Y3Mg3Rh2Ag (P-62m) by r²SCAN → main component Vzz of the EFG tensor at Y 3.97 ×10²¹ V/m², asymmetry parameter η of the Y EFG tensor 0.53, main component Vzz of the EFG tensor at Mg -0.34 ×10²¹ V/m², asymmetry parameter η of the Mg EFG tensor 0.54, absolute value of eQV_zz/h at the magnesium nucleus 1.66 MHz, position of the highest-frequency peak in the magnesium NQR spectrum 0.473 MHz
C8H4FNO2 (P21/c) by r2SCAN+rVV10 → main component Vzz of the EFG tensor at N -6.71 ×10²¹ V/m², asymmetry parameter η of the N EFG tensor 0.34, absolute value of eQV_zz/h at the nitrogen nucleus 3.31 MHz, position of the highest-frequency peak in the nitrogen NQR spectrum 2.77 MHz, main component Vzz of the EFG tensor at F 27.7 ×10²¹ V/m², asymmetry parameter η of the F EFG tensor 0.16
Pd2Pt3Zn4 (P-3m1) by r²SCAN → main component Vzz of the EFG tensor at Pd -1.81 ×10²¹ V/m², asymmetry parameter η of the Pd EFG tensor 0.00, absolute value of eQV_zz/h at the palladium nucleus 28.9 MHz, position of the highest-frequency peak in the palladium NQR spectrum 8.68 MHz
BaZnF4 (barium zinc fluoride) (Cmc21) by r²SCAN → main component Vzz of the EFG tensor at Ba 13.1 ×10²¹ V/m², asymmetry parameter η of the Ba EFG tensor 0.26, absolute value of eQV_zz/h at the barium nucleus 74.8 MHz, position of the highest-frequency peak in the barium NQR spectrum 37.8 MHz, main component Vzz of the EFG tensor at Zn 3.59 ×10²¹ V/m², asymmetry parameter η of the Zn EFG tensor 0.53
KPaSe4 (Cmme) by r2SCAN+rVV10 → main component Vzz of the EFG tensor at K -1.34 ×10²¹ V/m², asymmetry parameter η of the K EFG tensor 0.55, absolute value of eQV_zz/h at the potassium nucleus 1.95 MHz, position of the highest-frequency peak in the potassium NQR spectrum 1.02 MHz
RaSrPdO2F2 (I4mm) by r²SCAN → main component Vzz of the EFG tensor at O 16.4 ×10²¹ V/m², asymmetry parameter η of the O EFG tensor 0.19, absolute value of eQV_zz/h at the oxygen nucleus 10.2 MHz, position of the highest-frequency peak in the oxygen NQR spectrum 3.03 MHz, main component Vzz of the EFG tensor at F -1.31 ×10²¹ V/m², asymmetry parameter η of the F EFG tensor 0.61
hcp elemental magnesium by r²SCAN → main component Vzz of the EFG tensor at Mg 0.05 ×10²¹ V/m², asymmetry parameter η of the Mg EFG tensor 0.00, absolute value of eQV_zz/h at the magnesium nucleus 0.220 MHz, position of the highest-frequency peak in the magnesium NQR spectrum 0.066 MHz; vs observed: quadrupole coupling = 0.324 MHz (for Mg, for ²⁵Mg, at 4.2 K, by nuclear magnetic resonance, on a polycrystal)
Sr7Sn3O2 (Cmmm) by r²SCAN → main component Vzz of the EFG tensor at O -1.33 ×10²¹ V/m², asymmetry parameter η of the O EFG tensor 0.33, absolute value of eQV_zz/h at the oxygen nucleus 0.822 MHz, position of the highest-frequency peak in the oxygen NQR spectrum 0.242 MHz
BaCuO2 (C2/m) by r2SCAN+U → main component Vzz of the EFG tensor at Ba 13.3 ×10²¹ V/m², asymmetry parameter η of the Ba EFG tensor 0.01, absolute value of eQV_zz/h at the barium nucleus 76.0 MHz, position of the highest-frequency peak in the barium NQR spectrum 38.0 MHz, main component Vzz of the EFG tensor at Cu 20.0 ×10²¹ V/m², asymmetry parameter η of the Cu EFG tensor 0.19
Mo2MnB2 (P4/mbm) by r²SCAN → main component Vzz of the EFG tensor at Mo 1.37 ×10²¹ V/m², asymmetry parameter η of the Mo EFG tensor 0.60, absolute value of eQV_zz/h at the molybdenum nucleus 0.730 MHz, position of the highest-frequency peak in the molybdenum NQR spectrum 0.207 MHz, main component Vzz of the EFG tensor at Mn -2.23 ×10²¹ V/m², asymmetry parameter η of the Mn EFG tensor 0.44
TiCoRhIr (Pmmm) by r²SCAN → main component Vzz of the EFG tensor at Rh -7.77 ×10²¹ V/m², asymmetry parameter η of the Rh EFG tensor 0.81
Na2TiSe3 (C2/m) by r²SCAN → main component Vzz of the EFG tensor at Ti -0.47 ×10²¹ V/m², asymmetry parameter η of the Ti EFG tensor 0.38, absolute value of eQV_zz/h at the titanium nucleus 2.80 MHz, position of the highest-frequency peak in the titanium NQR spectrum 0.591 MHz
Sr3CuAu (C2/m) by r²SCAN → main component Vzz of the EFG tensor at Cu 3.77 ×10²¹ V/m², asymmetry parameter η of the Cu EFG tensor 0.87, absolute value of eQV_zz/h at the copper nucleus 20.1 MHz, position of the highest-frequency peak in the copper NQR spectrum 11.2 MHz
SrCuSb (I41md) by r2SCAN+rVV10 → main component Vzz of the EFG tensor at Sr -1.93 ×10²¹ V/m², asymmetry parameter η of the Sr EFG tensor 0.93, absolute value of eQV_zz/h at the strontium nucleus 14.3 MHz, position of the highest-frequency peak in the strontium NQR spectrum 2.20 MHz, main component Vzz of the EFG tensor at Cu 8.84 ×10²¹ V/m², asymmetry parameter η of the Cu EFG tensor 0.02
Sc6P2OS3 (C2/m) by r²SCAN → main component Vzz of the EFG tensor at P 0.37 ×10²¹ V/m², asymmetry parameter η of the P EFG tensor 0.02, main component Vzz of the EFG tensor at O -1.96 ×10²¹ V/m², asymmetry parameter η of the O EFG tensor 0.60, absolute value of eQV_zz/h at the oxygen nucleus 1.21 MHz, position of the highest-frequency peak in the oxygen NQR spectrum 0.343 MHz
BaV2TeO8 (P21/c) by r²SCAN → main component Vzz of the EFG tensor at Ba -9.83 ×10²¹ V/m², asymmetry parameter η of the Ba EFG tensor 0.56, absolute value of eQV_zz/h at the barium nucleus 56.1 MHz, position of the highest-frequency peak in the barium NQR spectrum 29.5 MHz, main component Vzz of the EFG tensor at Te -45.3 ×10²¹ V/m², asymmetry parameter η of the Te EFG tensor 0.10